Computed values

At the r2SCAN level, Fe2LaSiB [No. 107] shows an atomic volume of 15.5 Å^3/atom.

According to r2SCAN+rVV10, ordered In0.75Ga0.25N [No. 31] has an atomic volume of 14.3 Å^3/atom.

At the r2SCAN level, Sn2Zr3C2 [No. 166] shows an atomic volume of 17.7 Å^3/atom.

According to HSE06, PtTi4Hf2Sb [No. 6] has an atomic volume of 17.9 Å^3/atom.

According to r2SCAN+U, melilite-type CoBa2Si2O7 has an atomic volume of 15.3 Å^3/atom. Experimentally, it has a volume of 14.85 Å³/atom (293 K, diffraction).

According to r2SCAN, potassium monouranate [No. 139] has an atomic volume of 17.8 Å^3/atom. As measured, it has a volume of 17.62 Å³/atom (diffraction).

According to r2SCAN, ordered Zn0.8Hg0.2Te [No. 160] has an atomic volume of 29.9 Å^3/atom.

According to r2SCAN+rVV10, Ac4AsTe3 [No. 65] has an atomic volume of 36.2 Å^3/atom.

At the PBEsol level, Al2SbBi [No. 115] shows an atomic volume of 30.5 Å^3/atom.

According to r2SCAN+U, AlCrAsO6 [P-31c] has an atomic volume of 9.1 Å^3/atom.

According to HSE06, AgNiSc2 [No. 123] has an atomic volume of 17.9 Å^3/atom.

At the r2SCAN level, Pd3Rh3Ta2 [No. 47] shows an atomic volume of 14.8 Å^3/atom.